DFT results

Q: What does r2SCAN give for La3Mg2Pt2AuIn (space group Amm2)?
A: The G is 27.2 GPa, the E is 72.9 GPa, the Poisson's ratio σ is 0.34, the mass per unit volume is 8.91 g/cm^3, the bulk modulus −V(∂P/∂V) is 75.7 GPa and the universal anisotropy is 0.48.

Task: estimate the r2SCAN result for orthorhombic trichromium dicarbide.
Answer: G 166 GPa, E 401 GPa, Poisson's ratio σ 0.21, mass per unit volume 6.71 g/cm^3, bulk modulus −V(∂P/∂V) 230 GPa and universal anisotropy 0.40
When it is measured, the shear modulus is 182 GPa (polycrystal, ultrasonic interferometry), the Young's modulus is 373 GPa (orthorhombic, ceramic), the Poisson's ratio is 0.28, the density is 6.68 g/cm³ (288 to 298 K) and the bulk modulus is 319 GPa (polycrystal, ultrasonic interferometry).

Task: estimate the r2SCAN result for SrRhIrGa2 (space group I-4m2).
Answer: G 48.3 GPa, E 123 GPa, Poisson's ratio σ 0.27, mass per unit volume 9.03 g/cm^3, bulk modulus −V(∂P/∂V) 88.1 GPa and universal anisotropy 0.28

Task: estimate the r2SCAN result for Ca2Cu6P5 (space group #139).
Answer: G 55.3 GPa, E 141 GPa, Poisson's ratio σ 0.28, mass per unit volume 5.26 g/cm^3, bulk modulus −V(∂P/∂V) 107 GPa and universal anisotropy 0.64